Volume, by material and method

Rb5SiAs3 (Pnma)
- calculated, r2SCAN+rVV10: 33.8 Å³/atom
- measured: 34.55 Å³/atom (diffraction)

BaNdInO4 (P21/c)
- calculated, DFT (r2SCAN): 16 Å³/atom
- calculated, r2SCAN+rVV10: 15.79 Å³/atom
- measured: 15.78 Å³/atom (293 K, diffraction)

K2UO4 (I4/mmm)
- calculated, r2SCAN-L: 17.8 Å³/atom
- calculated, rVV10+U: 18.18 Å³/atom
- calculated, hybrid DFT (HSE06): 17.76 Å³/atom
- calculated, revTPSS: 18.05 Å³/atom
- calculated, DFT-PBE: 18.27 Å³/atom
- calculated, r2SCAN+D3(BJ)-ATM: 17.58 Å³/atom
- calculated, DFT-PBEsol: 17.54 Å³/atom
- calculated, DFT (r2SCAN): 17.76 Å³/atom
- measured: 17.62 Å³/atom (diffraction)

C6H12CuN6O10 (P-1)
- calculated, r2SCAN+rVV10: 8.89 Å³/atom
- calculated, r2SCAN+U+rVV10: 8.89 Å³/atom
- measured: 9.22 Å³/atom (120 K, diffraction)

LiTi2O4 spinel
- calculated, r2SCANh: 10.49 Å³/atom
- calculated, DFT-PBE: 10.75 Å³/atom
- calculated, DFT (LDA): 10.07 Å³/atom
- calculated, PET-OMat-S (machine-learned potential): 10.81 Å³/atom
- calculated, DFT (r2SCAN): 10.54 Å³/atom
- calculated, LAK: 10.74 Å³/atom
- calculated, MACE-MPA-0 (machine-learned potential): 10.75 Å³/atom
- calculated, PET-MAD-S 1.6 (machine-learned potential): 10.46 Å³/atom
- measured: 10.55 Å³/atom (diffraction)

Na2PtH4 (I4/mmm)
- calculated, DFT-PBEsol: 12.78 Å³/atom
- calculated, DFT (r2SCAN): 12.84 Å³/atom
- calculated, hybrid DFT (HSE06): 13.17 Å³/atom
- calculated, PBE0: 13.16 Å³/atom
- calculated, DFT (LDA): 12.05 Å³/atom
- calculated, DFT-PBE: 13.42 Å³/atom
- calculated, MACE-MPA-0 (machine-learned potential): 13.45 Å³/atom
- calculated, r2SCANh: 12.82 Å³/atom
- measured: 13.49 Å³/atom (diffraction)

α-RbAlF4 (P4/mbm)
- calculated, DFT-PBE: 14.59 Å³/atom
- calculated, PET-MAD-S 1.6 (machine-learned potential): 13.72 Å³/atom
- calculated, hybrid DFT (HSE06): 14.08 Å³/atom
- calculated, DFT (LDA): 12.92 Å³/atom
- measured: 13.75 Å³/atom (diffraction)
- measured: 13.84 Å³/atom (diffraction)
- measured: 13.74 Å³/atom (diffraction)

YbAg (Pm-3m)
- calculated, DFT (r2SCAN): 23.66 Å³/atom
- calculated, r2SCAN+rVV10: 23.09 Å³/atom
- calculated, DFT-PBE: 24.62 Å³/atom
- measured: 24.89 Å³/atom (diffraction)

K3UF7 (I41/a)
- calculated, r2SCAN+U: 17.46 Å³/atom
- measured: 17.72 Å³/atom (diffraction)

Rb2Na4P6O18·6H2O (P-1)
- calculated, DFT (r2SCAN): 11.76 Å³/atom
- measured: 11.93 Å³/atom (diffraction)

LaAuO3 (Pbcm)
- calculated, hybrid DFT (HSE06): 15.07 Å³/atom
- calculated, DFT (r2SCAN): 15.13 Å³/atom
- calculated, DFT-PBEsol: 14.8 Å³/atom
- calculated, DFT-PBE: 15.48 Å³/atom
- measured: 15.02 Å³/atom (diffraction)

ThCr2Si2-type LaCo2Si2
- calculated, hybrid DFT (HSE06): 15.75 Å³/atom
- calculated, r2SCAN+rVV10: 15.87 Å³/atom
- calculated, revPBE: 16.47 Å³/atom
- calculated, DFT (r2SCAN): 16.21 Å³/atom
- calculated, DFT-PBE: 16.14 Å³/atom
- calculated, DFT-PBEsol: 15.57 Å³/atom
- calculated, PET-MAD-S 1.6 (machine-learned potential): 15.97 Å³/atom
- calculated, DFT (LDA): 15.22 Å³/atom
- measured: 16.27 Å³/atom (diffraction)